Calculated properties

## SrPdF6 in R-3, no. 148
LDA+SOC results
remark: doubtful: it includes the strain energy of another functional's geometry
E_f: -2.52 eV atom⁻¹

## K3TeO3F3 in R3
r2SCAN+D4 results
E_f: -2.17 eV atom⁻¹

## diyttrium trisulfide (Y2S3) in Pnma, no. 62
r2SCAN results
E_f: -2.39 eV atom⁻¹
observed: Y2S3 (P21/m): formation enthalpy -1180 kJ/mol (298 K)

## Hg8SeTe7 in Fmm2
r2SCAN results
E_f: -0.20 eV atom⁻¹

## Sn3S4 in C2/m, no. 12
r2SCAN+rVV10 results
E_f: -0.44 eV atom⁻¹

## SnF3 in R-3c, no. 167
r2SCAN+rVV10 results
E_f: -2.46 eV atom⁻¹

## MgLaNi2Bi2 in P-3m1
LDA results
E_f: -0.34 eV atom⁻¹

## Al4LaY in F-43m, no. 216
LDA results
E_f: -0.51 eV atom⁻¹

## YCu in Pm-3m
BLYP results
E_f: -0.35 eV atom⁻¹
observed: formation enthalpy -39 kJ/mol

## alpha-MgCl2 in R-3m, sheet, 1 layer
PET-OMat-S+D3(BJ) (machine-learned potential) results
E_f: -2.11 eV atom⁻¹

## CsCuSe in Cmcm, no. 63
WC results
E_f: -0.65 eV atom⁻¹

## Au3Sb2 in Ibam, no. 72
r2SCAN results
E_f: 0.02 eV atom⁻¹